W2CaO6 (P1) | r2SCAN+U (remark: Two compounds that might be among its lowest competing phases, W8O21 (from the Materials Project, space group Pbam, with 116 atoms in its primitive cell) and W25O73 (from the Materials Project, space group P2/c, with 196 atoms in its primitive cell), went uncalculated, so the energy above the hull may be too low) | energy above the ground-state hull 100 meV atom⁻¹
PuPa3Li4S8 (R-3m) | DFT-r2SCAN | energy above the ground-state hull 52 meV atom⁻¹ | E_coh 5.02 eV/atom | theoretical density 6.11 g/cm³
Zr4ON3F5 (P21/c) | DFT-r2SCAN | energy above the ground-state hull 0.0 meV atom⁻¹ | E_coh 6.63 eV/atom | theoretical density 5.78 g/cm³
InNaBr3 (R3) | r2SCAN+rVV10 | energy above the ground-state hull 40 meV atom⁻¹ | E_coh 2.88 eV/atom | theoretical density 4.02 g/cm³
NbGaCa4O8 (P21/c) | DFT-r2SCAN | energy above the ground-state hull 17 meV atom⁻¹ | E_coh 5.91 eV/atom | theoretical density 4.00 g/cm³
MoSmO4F (P21/c) | DFT-r2SCAN (remark: 4f levels left out) | energy above the ground-state hull 1 meV atom⁻¹ | theoretical density 5.30 g/cm³
Mg2NiO4 (Imma) | r2SCAN+U | energy above the ground-state hull 95 meV atom⁻¹ | theoretical density 4.05 g/cm³
P21/c clinopyroxene ScLiSi2O6 | DFT-r2SCAN | energy above the ground-state hull 0.0 meV atom⁻¹ | E_coh 6.37 eV/atom | theoretical density 3.08 g/cm³
corundum-type In2O3 | DFT-r2SCAN | energy above the ground-state hull 21 meV atom⁻¹ | E_coh 4.49 eV/atom | theoretical density 7.23 g/cm³ [experiment: density = 7.31 g/cm³ (rhombohedral); In2O3 (cubic, Ia-3): cohesive energy = 2152 kJ/mol (atomization energy at 0 K)]
perovskite CrErO3 | r2SCAN+U (remark: 4f levels left out) | energy above the ground-state hull 0.0 meV atom⁻¹ | theoretical density 8.27 g/cm³ | M_tot (excl. 4f) 0.00 μB per formula unit
Li7B18Cl (Amm2) | DFT-r2SCAN | energy above the ground-state hull 0.0 meV atom⁻¹ | E_coh 5.18 eV/atom | theoretical density 1.88 g/cm³
Ba4OSe2S (Imma) | r2SCAN+rVV10 | energy above the ground-state hull 115 meV atom⁻¹ | E_coh 4.93 eV/atom | theoretical density 5.03 g/cm³
AmGa4La3O12 (Pm) | DFT-r2SCAN | energy above the ground-state hull 13 meV atom⁻¹ | E_coh 5.86 eV/atom | theoretical density 7.99 g/cm³ | formation energy per atom including spin-orbit coupling -2.891 eV/atom
C13H8F2N4S (C2/c) | r2SCAN+rVV10 | energy above the ground-state hull 404 meV atom⁻¹ | E_coh 5.12 eV/atom | theoretical density 1.57 g/cm³
NaLiMgSe2 (P3m1) | DFT-r2SCAN | energy above the ground-state hull 0.0 meV atom⁻¹ | E_coh 3.31 eV/atom | theoretical density 3.16 g/cm³
NiSrF5 (P21/c) | r2SCAN+U | energy above the ground-state hull 15 meV atom⁻¹ | theoretical density 4.50 g/cm³
LaO(NO3) (Pmmn) | DFT-r2SCAN | energy above the ground-state hull 40 meV atom⁻¹ | E_coh 5.14 eV/atom | theoretical density 4.65 g/cm³
Sr2LaGaSe5 (Cmc21) | r2SCAN+rVV10 | energy above the ground-state hull 48 meV atom⁻¹ | E_coh 4.63 eV/atom | theoretical density 5.14 g/cm³
Mn2ZnBaF8 (P2/m) | r2SCAN+U | energy above the ground-state hull 101 meV atom⁻¹ | theoretical density 4.44 g/cm³
GeI3Cl (Pmn21) | r2SCAN+rVV10 | energy above the ground-state hull 30 meV atom⁻¹ | E_coh 2.43 eV/atom | theoretical density 3.84 g/cm³ | formation energy per atom including spin-orbit coupling -0.478 eV/atom
Sr7Ge3 (P63mc) | DFT-r2SCAN | energy above the ground-state hull 61 meV atom⁻¹ | E_coh 2.94 eV/atom | theoretical density 3.60 g/cm³
MgMnInO4 (P4122) | r2SCAN+U | energy above the ground-state hull 35 meV atom⁻¹ | theoretical density 5.29 g/cm³
AlNiY2O6 (P21/c) | r2SCAN+U | energy above the ground-state hull 32 meV atom⁻¹ | theoretical density 5.70 g/cm³
P2Se7 (P21/c) | r2SCAN+rVV10 | energy above the ground-state hull 2 meV atom⁻¹ | E_coh 2.93 eV/atom | theoretical density 4.04 g/cm³
BiPrRa2O6 (R-3) | DFT-r2SCAN (remark: 4f levels left out) | energy above the ground-state hull 0.0 meV atom⁻¹ | theoretical density 8.54 g/cm³ | formation energy per atom including spin-orbit coupling -2.465 eV/atom
Y2PbO4 (Fd-3m) | DFT-r2SCAN | energy above the ground-state hull 96 meV atom⁻¹ | E_coh 6.23 eV/atom | theoretical density 6.33 g/cm³ | formation energy per atom including spin-orbit coupling -2.984 eV/atom
Sn2FeF11 (Ibam) | r2SCAN+U | energy above the ground-state hull 99 meV atom⁻¹ | theoretical density 4.61 g/cm³ | formation energy per atom including spin-orbit coupling -2.536 eV/atom
Tl3Rb2CsCl6 (C2/m) | r2SCAN+rVV10 | energy above the ground-state hull 34 meV atom⁻¹ | E_coh 3.17 eV/atom | theoretical density 4.52 g/cm³ | formation energy per atom including spin-orbit coupling -1.679 eV/atom
SnLa2O5 (Pbam) | DFT-r2SCAN | energy above the ground-state hull 80 meV atom⁻¹ | E_coh 6.17 eV/atom | theoretical density 7.26 g/cm³ | formation energy per atom including spin-orbit coupling -3.003 eV/atom
RbBS2O8 (P4/ncc) | DFT-r2SCAN | energy above the ground-state hull 0.0 meV atom⁻¹ | E_coh 4.77 eV/atom | theoretical density 2.96 g/cm³
SiS2 (P21/c) | r2SCAN+rVV10 | energy above the ground-state hull 0.0 meV atom⁻¹ | E_coh 4.41 eV/atom | theoretical density 2.09 g/cm³ [experiment: SiS2 (Ibam): cohesive energy = 4.21 eV per atom (heats of formation); SiS2 (orthorhombic, Ibam): density = 2.02 g/cm³]
In2MnNa2O6 (C2/m) | r2SCAN+U | energy above the ground-state hull 56 meV atom⁻¹ | theoretical density 5.08 g/cm³